Formula	Space group	Method	Vibrational entropy (50 K) [J/(mol K)]	Vibrational entropy (100 K) [J/(mol K)]	Vibrational entropy (200 K) [J/(mol K)]	Vibrational entropy (298 K) [J/(mol K)]	Vibrational entropy (600 K) [J/(mol K)]	Vibrational entropy (1000 K) [J/(mol K)]	observed
Ba5CaTe6	C2/m	r²SCAN+rVV10	116	272	466	582	790	942	-
HoN	Fm-3m	DFT-r2SCAN	3.6	13.8	33.4	49.0	80.6	105.4	-
Be1 Cr1 Cs1 Se3	Cmcm, #63	r²SCAN+rVV10	28.2	76.2	151.8	204.0	303.6	378.6	-
lautite (CuAsS)	-	DFT-r2SCAN	10.8	32.7	69.9	96.3	146.1	183.9	standard entropy 109 J/(mol K) (298 K, EMF with Cu+ solid electrolyte)
Al1 Ba1 Ga1 O4	C2, #5	DFT-r2SCAN	18.9	50.4	108.5	155.4	258.3	342.3	-
In1 Sn1 Te1	R-3m, #166	r²SCAN+rVV10	30.6	64.5	109.8	138.3	189.9	228.0	-
Ag2 Hg1 Se2 Si1 Te2	C2, #5	r²SCAN+rVV10	91.2	176.8	292.0	366.4	501.6	603.2	-
tin diselenide (SnSe2)	I-42d, #122	r²SCAN+rVV10	25.8	56.1	98.7	126.6	177.6	215.4	SnSe2 (P-3m1): standard entropy 118 J/(mol K) (298 K)